Computed values

r²SCAN gives hexagonal LiFe₆Ge₆ in P6/mmm, #191 an average volume per atom of 14 Å^3/atom. In experiments on it, the volume is 13.64 Å³/atom (diffraction). HSE gives triclinic PbTi₈Ge₁₅O₄₈ in P1, #1 a computed Eg (with SOC) of 4.38 eV, a mass density of 4.34 g/cm3 and an energy relative to competing phases of 46 meV/atom. r²SCAN predicts that cubic Rh₇Ga in Fm-3m, #225 has a compression modulus of 263 GPa. HSEsol predicts that NaBi4Mg2O4F9 in Cmc21 has a computed Eg^dir of 4.42 eV, a mass density of 7.39 g/cm3 and an energy relative to competing phases of -2 meV/atom. r²SCAN gives YFe6Si6 in P6/mmm an average volume per atom of 13 Å^3/atom. r2SCAN+rVV10 predicts that triclinic CdAlCl₄ in P-1, #2 has an EFG tensor eigenvalue Vzz for Cd of -15.8 ×10²¹ V/m², a Cd quadrupolar asymmetry parameter ηQ of 0.05, an EFG tensor eigenvalue Vzz for Al of -0.94 ×10²¹ V/m², an Al quadrupolar asymmetry parameter ηQ of 0.01, a magnitude of CQ(Al) of 3.32 MHz and a highest Al NQR frequency of 0.997 MHz. r2SCAN+U gives cubic MgCoCr₄O₈ in F-43m, #216 (temperature: 600 K) an upper cut-off frequency enclosing 50% of the integrated spectral thermal conductivity κ(ω) of 86 1/cm and an upper cut-off frequency enclosing 90% of the integrated spectral thermal conductivity κ(ω) of 186 1/cm. a dielectric-dependent hybrid+SOC predicts that KTaO3/Sr0.5Pb0.5Zr0.5Sn0.5O3 on KTaO3(001) has a valence band lineup (KTaO₃ measured from Sr₀.₅Pb₀.₅Zr₀.₅Sn₀.₅O₃) of -0.773 eV, a computed Eg(KTaO₃) of 3.775 eV and a computed Eg(Sr₀.₅Pb₀.₅Zr₀.₅Sn₀.₅O₃) of 4.127 eV. r²SCAN gives triclinic WMo₂ in P-1, #2 an unscreened intraband plasma energy of 7.85 eV, a minimum unscreened plasma energy over polarizations of 7.52 eV, a lowest bulk plasmon energy of 10.90 eV, a solar absorptivity of the opaque material of 35 %, a visible light transmittance of a 10 nm film of 15 % and a hyperbolic bandwidth of 0.00 eV. MACE-MPA-0+D3(BJ) (machine-learned potential) predicts that monoclinic C₅H₄Br₂OS₂ in C2/c, #15 has a frequency of the lowest Γ-point optical mode (negative values denote imaginary frequencies) of 35.17 1/cm. HISS gives the (10-11) surface of Cu3Si2 in R-3m (9.3 Å film) a computed bandgap of 0.0 eV. GGA-PBEsol predicts that tetragonal ordered Hg₀.₂₅Zn₀.₇₅S in P-4m2, #115 has a frequency of the lowest Γ-point optical mode (negative values denote imaginary frequencies) of 29.13 1/cm, an average κL at 300 K of 3.570 W/(m K), a κL (⊥ c, 300 K) of 4.538 W/(m K), a lattice thermal conductivity in the c direction at 300 K of 1.634 W/(m K) and an average κL at 300 K (isotopically pure) of 3.711 W/(m K). r²SCAN gives tetragonal Ta₄Mn in I4/m, #87 a N(EF) including spin-orbit coupling of 0.81 per eV per atom and an E_coh (SOC) of 6.66 eV per atom. GGA-PBEsol predicts that hexagonal Ca₄N₂ClI in P-6m2, #187 (at p = 4 GPa) has a frequency of the lowest Γ-point optical mode (negative values denote imaginary frequencies) of 74.47 1/cm. HSE gives orthorhombic CrO₃ (chromium(VI) oxide) in Ama2, #40 a computed bandgap of 3.4 eV. Experiment gives it an optical gap of 2.0 eV. r²SCAN predicts that ThCr2Si2-type TlCo2Se2 in I4/mmm has an average spin moment per Co atom including induced moments of 2.4 Bohr magnetons. r2SCAN with HSE06 band edges predicts that Sm on Sr's site in SrTiO3 in P4mm (remark: By its imaginary polar vibration the perfect crystal would distort at 0 K, and these numbers are for the undistorted form; 4f levels left out) has a donor level (+/0) above Ev of 3.36 eV and a donor level (+/0) below Ec of 0.00 eV. r2SCAN+rVV10 predicts that monoclinic KCuMnTe₃ in P2₁/m, #11 has a magnitude of CQ(Cu) of 7.77 MHz, a highest Cu NQR frequency of 4.14 MHz, an EFG tensor eigenvalue Vzz for Mn of 0.70 ×10²¹ V/m², a Mn quadrupolar asymmetry parameter ηQ of 0.58, a magnitude of CQ(Mn) of 5.57 MHz and a highest Mn NQR frequency of 1.58 MHz. r²SCAN gives orthorhombic TaVGa in Imma, #74 ((100) plane strained biaxially by +1%) a frequency of the lowest Γ-point optical mode (negative values denote imaginary frequencies) of 105.7 1/cm. r²SCAN gives monoclinic Ag₂P₇ in C2/m, #12 a conduction-band effective mass of 0.73 m0. r²SCAN gives CaFe2Si2 in I4/mmm a Ca root mean square displacement (1D RMSD) at 298 K of 0.079 Å, a Fe root mean square displacement (1D RMSD) at 298 K of 0.073 Å and a Si root mean square displacement (1D RMSD) at 298 K of 0.075 Å. GGA-PBEsol predicts that infinite-layer SrCuO2 in P4/mmm has a frequency of the lowest Γ-point optical mode (negative values denote imaginary frequencies) of 147.3 1/cm. GGA-PBEsol predicts that rhombohedral Ni₃Te₄ in R-3m, #166 (at p = 10 GPa) has a near-Fermi-level density of states (DOS, window half-width ≈ 0.2 eV) of 0.628 states/eV per atom. PBEsol+DMFT predicts that a Ni_Cu center in rhombohedral β-CuCNS (sublattice concentration 1/8) has a highest long-lived on-site d-electron moment in the paramagnetic (PM) phase of 0.908 Bohr magnetons and a maximum short-time (τ = 0) d-shell moment of 1.057 Bohr magnetons.